Compound  Space group  Case  observed  Functional  Result
PtNiPdFe  P4/mmm, No. 123  -  -  DFT-PBEsol  a 3.775 Å; lattice parameter c 7.324 Å; D_calc 13.24 g cm⁻³; mean nearest-neighbor separation 2.573 Å; minimum first-shell distance around Ni 2.539 Å; maximum distance from Ni to its first-shell neighbors 2.669 Å
Ni₂Co₂RuSi₁₀  R-3m, No. 166  biaxial ε_∥ = +2%, (0001) plane  -  DFT-PBEsol  a 3.848 Å; lattice parameter c 47.01 Å; D_calc 5.101 g cm⁻³; mean nearest-neighbor separation 2.305 Å; minimum first-shell distance around Co 2.236 Å; maximum distance from Co to its first-shell neighbors 2.360 Å
CuAu-ordered AlGaN₂  -  biaxial ε_∥ = +1.6%, (001) plane  -  DFT-PBEsol  a 3.192 Å; lattice parameter c 4.343 Å; D_calc 4.679 g cm⁻³; mean nearest-neighbor separation 1.917 Å; minimum first-shell distance around Ga 1.958 Å; maximum distance from Ga to its first-shell neighbors 1.958 Å
double perovskite WMgBa₂O₆  -  at a pressure of 5 GPa  WMgBa2O6 (Fm-3m) at ambient pressure: a = 8.108 Å (diffraction)  DFT-PBEsol  a 7.997 Å; D_calc 7.517 g cm⁻³; mean nearest-neighbor separation 2.120 Å; minimum first-shell distance around Ba 2.828 Å; maximum distance from Ba to its first-shell neighbors 2.828 Å; volumetric strain -3.339 %
B11 ZrAg  P4/nmm  at 6 GPa  ZrAg (TiCu type (B11), P4/nmm) at ambient pressure: a = 3.47 Å  DFT-PBEsol  a 3.398 Å; lattice parameter c 6.421 Å; D_calc 8.921 g cm⁻³; mean nearest-neighbor separation 2.836 Å; minimum first-shell distance around Zr 2.863 Å; maximum distance from Zr to its first-shell neighbors 3.407 Å
defect chalcopyrite In₂CdTe₄  -  -  a = 6.205, c = 12.401 Å (X-ray diffraction), density 5.8 g/cm³  DFT-PBEsol  a 6.236 Å; lattice parameter c 12.42 Å; D_calc 5.861 g cm⁻³; mean nearest-neighbor separation 2.809 Å
FeMnB₈  P2/m, No. 10  -2% axial strain in the [001] direction  -  DFT-PBE  a 4.575 Å; length of lattice vector b 2.993 Å; lattice parameter c 5.201 Å; D_calc 4.599 g cm⁻³; mean nearest-neighbor separation 1.746 Å; minimum first-shell distance around Fe 1.979 Å
wurtzite BP  -  -  BP (cubic, F-43m): density 2.97 g/cm³  DFT-PBEsol  a 3.180 Å; lattice parameter c 5.275 Å; D_calc 3.005 g cm⁻³; mean nearest-neighbor separation 1.952 Å; minimum first-shell distance around P 1.952 Å; maximum distance from P to its first-shell neighbors 1.973 Å
L12 SnPt₃  -  -  a = 4.01 Å (L1_2, 298 K)  DFT-PBEsol  a 4.006 Å; D_calc 18.18 g cm⁻³; mean nearest-neighbor separation 2.833 Å; mean bond length at the Sn site for 12-fold coordination 2.833 Å
ZnMgO₂  I-42d, No. 122  -  -  DFT-r2SCAN  a 4.543 Å; lattice parameter c 9.163 Å; D_calc 4.274 g cm⁻³; mean nearest-neighbor separation 1.967 Å
sphalerite ZnSe  -  -  a = 5.667 Å (cubic), density 5.266 g/cm³ (cubic, 300 K)  DFT-PBEsol  a 5.630 Å; D_calc 5.373 g cm⁻³; mean nearest-neighbor separation 2.438 Å
WN  P6₃/mmc, No. 194  tantalum replacing tungsten (site 2 of 2), site fraction 1/16  -  DFT-r2SCAN  a 2.842 Å; lattice parameter c 11.61 Å; doped-site bond distance d_avg, averaged over the 6 nearest neighbours 2.249 Å; change in cell volume per atom 0.385 %
ReTe2  Pa-3  -  -  DFT-PBEsol  a 6.478 Å
GaBAsSb  R3m, No. 160  -  -  DFT-r2SCAN  a 3.856 Å; lattice parameter c 19.12 Å; D_calc 5.609 g cm⁻³; mean nearest-neighbor separation 2.229 Å; minimum first-shell distance around As 2.082 Å; maximum distance from As to its first-shell neighbors 2.082 Å
cubic TiC  -  -  a = 4.324 Å (X-ray diffraction), density 4.93 g/cm³ (cubic, 293 K)  DFT-PBEsol  a 4.293 Å; D_calc 5.026 g cm⁻³; mean nearest-neighbor separation 2.147 Å
Ba₂NH  R-3m, No. 166  -  a = 4.026, c = 20.493 Å (293 K, diffraction)  DFT-PBEsol  a 3.967 Å; lattice parameter c 20.44 Å; D_calc 5.178 g cm⁻³; mean nearest-neighbor separation 2.798 Å; minimum first-shell distance around N 2.737 Å; maximum distance from N to its first-shell neighbors 2.737 Å
Mg4GeSiO8  I-4  -  -  DFT-PBEsol  a 7.031 Å; lattice parameter c 6.579 Å
gamma-TiAl  P4/mmm  at 10 GPa  TiAl (tetragonal P4/mmm): a = 2.831, c = 4.067 Å (phase in multiphase Ta-doped Ti-Al alloy, XRD Rietveld refinement); TiAl (γ, P4/mmm) at ambient pressure: density 3.7 g/cm³  DFT-PBEsol  a 2.728 Å; lattice parameter c 3.944 Å; D_calc 4.234 g cm⁻³; mean nearest-neighbor separation 2.728 Å; minimum first-shell distance around Al 2.728 Å; maximum distance from Al to its first-shell neighbors 2.759 Å
MgTe  Cmc21  -  MgTe (wurtzite, P63mc): density 3.85 g/cm³  DFT-PBEsol  a 4.564 Å; lattice parameter c 7.414 Å; D_calc 3.774 g cm⁻³; mean nearest-neighbor separation 2.788 Å; mean bond length at the Mg site for 4-fold coordination 2.790 Å
HgSrO₂  R-3m, No. 166  biaxial ε_∥ = +0.75%, (0001) plane  -  DFT-r2SCAN  a 3.869 Å; lattice parameter c 19.10 Å; D_calc 6.441 g cm⁻³; mean nearest-neighbor separation 2.122 Å; minimum first-shell distance around Sr 2.536 Å; maximum distance from Sr to its first-shell neighbors 2.536 Å
B2 AuLu  Pm-3m, No. 221  -  a = 3.495 Å (CsCl type, 298 K)  DFT-PBEsol  a 3.478 Å; D_calc 14.67 g cm⁻³; mean nearest-neighbor separation 3.012 Å
tetragonal YC₂  -  at a pressure of 3 GPa  YC2 (I4/mmm) at ambient pressure: a = 3.664, c = 6.169 Å (diffraction); YC2 (tetragonal, I4/mmm) at ambient pressure: density 4.53 g/cm³  DFT-r2SCAN  a 3.639 Å; lattice parameter c 6.154 Å; D_calc 4.601 g cm⁻³; mean nearest-neighbor separation 1.672 Å; minimum first-shell distance around Y 2.431 Å; maximum distance from Y to its first-shell neighbors 2.653 Å
inverse perovskite AuK₃O  -  at a pressure of 1.5 GPa  AuK3O (Pm-3m) at ambient pressure: a = 5.24 Å (X-ray diffraction)  DFT-r2SCAN  a 5.126 Å; D_calc 4.072 g cm⁻³; mean nearest-neighbor separation 2.775 Å; minimum first-shell distance around K 2.563 Å; maximum distance from K to its first-shell neighbors 2.563 Å; volumetric strain -5.771 %
AlGa₂P₃  P3m1, No. 156  sulfur replacing phosphorus (site 3 of 6), 5.56% S doping  -  DFT-PBEsol  a 3.844 Å; lattice parameter c 18.96 Å; doped-site bond distance d_avg, averaged over the 4 nearest neighbours 2.423 Å; change in cell volume per atom 0.065 %